Computed values

Q: What does r2SCAN+D3(BJ) give for LaAl2GaN4 (space group Pmm2)?
A: The calculated band gap is 1.26 eV.

Q: What does r²SCAN give for Ru$_{2}$ZnSb (ruthenium zinc antimonide) (space group Fm$\bar{3}$m)?
A: The volume is 14.8 Å^3/atom.

Task: estimate the r2SCAN with HSE06 band edges result for a La-on-Sr substitution in SrBi$_{6}$O$_{4}$(PO$_{4}$)$_{4}$ (space group P$\bar{1}$).
Answer: number of unpaired electrons (q = +1) 0.00, number of unpaired electrons (q = 0) 1 and number of unpaired electrons (q = -1) 0.00

Task: estimate the r²SCAN result for ZrRh2IrB (space group P4/mmm).
Answer: η of the EFG at B 0.00

Q: What does r2SCAN+rVV10 give for In$_{31}$RhTe$_{16}$S$_{32}$ (space group P1)?
A: The volume is 30.8 Å^3/atom.

Task: estimate the r²SCAN result for LaAu4Cd3 (space group P4/mmm) (on the lattice of LaAu4Al3).
Answer: average nearest-neighbor distance ⟨d$_{NN}$⟩ 2.682 Å and avg. 1NN shell distance (Cd site) 2.615 Å

Q: What does r2SCAN+rVV10 give for C$_{13}$H$_{17}$FO$_{3}$S (space group P2$_{1}$)?
A: The sulfur electric field gradient (V$_{zz}$) is 7.18 ×10²¹ V/m², the η of the EFG at S is 0.04, the absolute value of the nuclear quadrupole coupling constant of sulfur is 12.1 MHz, the highest nuclear quadrupole resonance frequency of sulfur is 6.03 MHz, the fluorine electric field gradient (V$_{zz}$) is 27.6 ×10²¹ V/m² and the η of the EFG at F is 0.01.

Task: estimate the r²SCAN result for TaW3Mo4 (space group Immm).
Answer: calculated band gap with SOC 0.00 eV

Task: estimate the r²SCAN result for SrCdSSe (space group R3m).
Answer: mass density 5.134 g/cm^3, average nearest-neighbor distance ⟨d$_{NN}$⟩ 2.870 Å, cell length a 4.180 Å, lattice constant c 19.95 Å and avg. NN distance at the Cd site (6 neighbors) 2.841 Å

Task: estimate the r²SCAN result for N on O's site next to N on O's site in cubic Sc2O3 (space group Ia-3).
Answer: binding energy E$_{b}$ (energy released on pairing) for N$_{O}^{+}$ + N$_{O}^{2+}$ ⇌ (N$_{O}$-N$_{O}$)$^{3+}$ 3.85 eV, binding energy E$_{b}$ (energy released on pairing) for N$_{O}^{0}$ + N$_{O}^{2+}$ ⇌ (N$_{O}$-N$_{O}$)$^{2+}$ 3.83 eV, binding energy E$_{b}$ (energy released on pairing) for N$_{O}^{0}$ + N$_{O}^{+}$ ⇌ (N$_{O}$-N$_{O}$)$^{+}$ 2.92 eV and binding energy E$_{b}$ (energy released on pairing) for N$_{O}^{-}$ + N$_{O}^{-}$ ⇌ (N$_{O}$-N$_{O}$)$^{2-}$ -0.26 eV

Q: What does r²SCAN give for the 193Ir Mössbauer spectrum of intermetallic Fe$_{3}$Co$_{4}$Ir (space group P4/mmm)?
A: The chemical isomer shift of Ir relative to iridium metal is 0.73 mm/s.

Q: What does r²SCAN give for a (010) film of MoPt5 (about 12 Å thick, with Au for the outermost Pt)?
A: The DOS within ~0.2 eV of E$_{F}$ is 0.663 states/eV per atom.

Task: estimate the r²SCAN result for the 193Ir Mössbauer spectrum of intermetallic Ti$_{5}$MnIr$_{6}$ (space group Immm).
Answer: mean IS (vs. metallic Ir) 1.15 mm/s

Q: What does r²SCAN give for NiGa$_{3}$O$_{3}$ (nickel gallium oxide) (space group Pm)?
A: The mass density is 6.77 g/cm^3, the energy relative to competing phases is 61 meV per atom, the atomisation energy per atom is 4.64 eV per atom and the D(E$_{F}$) is 0.14 per eV per atom.

Q: What does r²SCAN give for intermetallic TaWIrCo$_{5}$ (space group Amm2)?
A: The θ$_{D}$^el is 465.1 K.

Task: estimate the r2SCAN with HSE06 band edges result for a Si vacancy in AgGaSiS$_{4}$ (space group I$\bar{4}$) (under the most favorable growth conditions for the defect) (remark: further charges may be stable).
Answer: ΔE$_{f}$(q = -4) with the Fermi energy at the VBM 12.33 eV

Q: What does HSE give for silver aluminum selenide (space group P3m1)?
A: The calculated smallest direct gap is 1.98 eV and the calculated band gap with SOC is 1.83 eV.
In the lab, AgAlSe2 (I-42d) shows a band gap of 2.55 eV. In the lab, AgAlSe2 (chalcopyrite, I-42d) shows a band gap of 2.55 eV.

Q: What does r²SCAN give for half-Heusler TiRhBi?
A: The formation enthalpy is -0.60 eV per atom.

Task: estimate the r2SCAN+D3(BJ) result for C8H8O2Te2 (space group P-1).
Answer: volume 11.5 Å^3/atom

Q: What does AM05 give for intermetallic TaPt$_{2}$ (space group Cmcm)?
A: The volume is 15.7 Å^3/atom.
In the lab, TaPt2 (Cmcm) shows a volume of 15.90 Å³/atom (diffraction).

Task: estimate the r2SCAN+rVV10 result for TlAgTeO$_{3}$ (space group Iba2).
Answer: shear elastic modulus 11.9 GPa, Young's modulus (Y) 31.8 GPa, transverse contraction ratio 0.34, mass density 7.78 g/cm^3, bulk modulus (K) 32.0 GPa and universal anisotropy index A^U 0.52

Task: estimate the r2SCAN+U shifted to the HSE06 gap result for Ti$_{5}$O$_{9}$ (titanium oxide) (space group P1).
Answer: calculated absorption threshold measured from the band-gap energy 0.12 eV, direct-transition absorption onset at α = 10 × 10⁴ cm⁻¹ 1.33 eV, direct contribution to the absorption coefficient at 589 nm 19 per μm and ideal PCE at 0.5 μm absorber thickness (direct transitions only) 28.6 %

Q: What does r²SCAN give for BiPt$_{6}$O$_{8}$ (bismuth platinum oxide) (space group Pm$\bar{3}$)?
A: The mass density is 13.00 g/cm^3, the energy relative to competing phases is 65 meV per atom, the atomisation energy per atom is 4.55 eV per atom and the D(E$_{F}$) is 0.24 per eV per atom.

Task: estimate the r²SCAN result for intermetallic ScAgAu$_{2}$ (space group Pmmn).
Answer: real part of the dielectric function at 633 nm -6.0 and imaginary part of the dielectric function at 633 nm 11